Calculated properties

δ′-niobium nitride (No. 194), -1% (0001) biaxial strain / PET-MAD-S 1.6 (machine-learned potential) / volume: 10.5 Å³/atom; vs observed: unstrained NbN (P63/mmc): volume = 10.55 Å³/atom (diffraction)